DFT results

Q: What does DFT-HSE06 give for rhombohedral Pb3Se4Sn2Te (R3m) (under +4.5% shear between [0001] and [1-100])?
A: The theoretical direct gap E_g,dir is 0.451 eV.

Q: What does DFT-HSE06 give for Cs2BaSn2Te4 (C2/m)?
A: The theoretical direct gap E_g,dir is 1.163 eV.

Task: estimate the LAK result for Sr4Ga6O12Te (I-43m).
Answer: theoretical direct gap E_g,dir 2.553 eV

Q: What does SCAN give for monoclinic ordered Ge0.25Si0.75 (P2/m)?
A: The theoretical direct gap E_g,dir is 0.843 eV.

Task: estimate the DFT-HSE06 result for orthorhombic ordered In0.2Al0.8As0.6Sb0.4 (Imm2).
Answer: theoretical direct gap E_g,dir 1.607 eV

Q: What does r2SCANh give for HgN2 (C2/m)?
A: The theoretical direct gap E_g,dir is 1.604 eV.

Task: estimate the optB88-vdW result for a (001) slab of orthorhombic HNSr (Cmcm) (10.8 Å thick).
Answer: theoretical direct gap E_g,dir 1.460 eV

Q: What does DD-RSH-CAM give for cubic Br6Cs2GaNa (Fm-3m) (using the Cs2NaInBr6 cell parameters)?
A: The theoretical direct gap E_g,dir is 4.097 eV.

Q: What does DFT-HSE06 give for CuYTe2 (R3m)?
A: The theoretical direct gap E_g,dir is 1.451 eV and the harmonic mean of the directional hole effective masses is 0.349 m0.

Q: What does GW (G₀W₀@r2SCAN) give for SnO2 (C2/m) (on the lattice of PbO2)?
A: The theoretical direct gap E_g,dir is 1.674 eV.
In the lab, SnO2 (P42/mnm) shows a band gap of 3.5 eV (n-type electrode).

Q: What does WC give for monoclinic In3La2S6Y (C2/m)?
A: The theoretical direct gap E_g,dir is 1.511 eV.

Task: estimate the r2SCAN+rVV10+SOC result for monoclinic ordered Ca2AsCl0.5Br0.5 (P2/m).
Answer: theoretical direct gap E_g,dir 1.576 eV

Q: What does DFT-PBEsol give for tetragonal La2O6Sr3 (I4/mmm)?
A: The theoretical direct gap E_g,dir is 1.776 eV.

Task: estimate the SCAN result for rhombohedral O12Pb2W2Y2Zn (R-3) (under biaxial strain of +0.5% in the (0001) plane).
Answer: theoretical direct gap E_g,dir 2.881 eV

Q: What does evGW0@r2SCAN give for monoclinic CaPbSr2Te4 (P2/m) (+1% axial strain in the [001] direction)?
A: The theoretical direct gap E_g,dir is 3.152 eV.

Task: estimate the DFT-HSE06 result for tetragonal ordered SnS0.2Se0.6Te0.2 (I4mm) (P = 1 GPa) (remark: doubtful: the gap is so narrow that the bands may be crossed or inverted).
Answer: theoretical direct gap E_g,dir 0.194 eV

Q: What does DFT-HSE06 give for rhombohedral BGaIn3P5 (R3m)?
A: The theoretical direct gap E_g,dir is 0.522 eV.

Task: estimate the DFT-r2SCAN result for hexagonal diamond Si ((10-10)-plane biaxial strain: +3%, cell clamped out of plane).
Answer: theoretical direct gap E_g,dir 1.198 eV
In experiments on unstrained Si (diamond, Fd-3m), the smallest direct gap is 3.4 eV (approximate).

Task: estimate the DFT-HSE06 result for triclinic BrCl5LuNa3 (P1).
Answer: theoretical direct gap E_g,dir 6.184 eV, harmonic mean of the directional hole effective masses 2.455 m0, Voigt–Reuss–Hill shear modulus 9.80 GPa, E_VRH 25.37 GPa, Poisson's ratio (Voigt–Reuss–Hill average) 0.294 and aggregate compressional wave velocity V_P 3.327 km s⁻¹

Task: estimate the DFT-HSE06 result for monoclinic ordered Cd0.6Zn0.4Se0.8Te0.2 (Cm).
Answer: theoretical direct gap E_g,dir 1.523 eV

Task: estimate the DFT-r2SCAN result for tetragonal Ga2S2Te (I4_1md).
Answer: theoretical direct gap E_g,dir 2.601 eV

Q: What does DFT-HSE06 give for CaZrF6 (Cmme)?
A: The theoretical direct gap E_g,dir is 8.648 eV.

Task: estimate the r2SCAN+D3(BJ) result for triclinic C18H16Cl2N4O2Se2 (P-1).
Answer: theoretical direct gap E_g,dir 2.249 eV

Q: What does DFT (LDA) give for hexagonal BrF2K (P6_3/mmc)?
A: The theoretical direct gap E_g,dir is 2.418 eV.

Task: estimate the HISS result for rhombohedral ordered Mg0.25Hg0.75Se0.25Te0.75 (R3m) (under biaxial strain of -1.6% in the (0001) plane).
Answer: theoretical direct gap E_g,dir 0.473 eV, strain energy 4.439 meV/atom and mean in-plane stress (negative in compression) -1.367 GPa

Q: What does HISS give for BaLaNO (Pca21)?
A: The theoretical direct gap E_g,dir is 2.494 eV.

Q: What does DFT-r2SCAN give for monoclinic ordered AlP0.6As0.4 (Cm)?
A: The theoretical direct gap E_g,dir is 2.123 eV.

Task: estimate the r2SCAN+D3(BJ)-ATM result for YInO3 (Pnma) (at 6 GPa).
Answer: theoretical direct gap E_g,dir 3.702 eV

Task: estimate the r2SCAN+SOC result for K2HfBrI5 (I4mm).
Answer: theoretical direct gap E_g,dir 2.111 eV

Q: What does DFT-HSE06 give for epsilon-MoO3 ((001)-plane biaxial strain: -1.5%, cell clamped out of plane)?
A: The theoretical direct gap E_g,dir is 3.911 eV and the median optical excitation energy is 7.090 eV.
As measured, MoO3 (orthorhombic alpha-MoO3, Pnma) has a smallest direct gap of 3.2 eV (nanostructure, diffuse reflectance spectroscopy).

Task: estimate the r2SCAN+D3(BJ) result for monoclinic Au2C2N2OS (Pm) (under biaxial strain of +3% in the (001) plane).
Answer: theoretical direct gap E_g,dir 2.365 eV

Q: What does M05-2X give for orthorhombic CdP2 (Pna2_1) (under biaxial strain of +1.2% in the (001) plane)?
A: The theoretical direct gap E_g,dir is 4.346 eV.
When unstrained CdP2 (P43212) is measured, the band gap is 2.02 eV (single crystal, 293 K).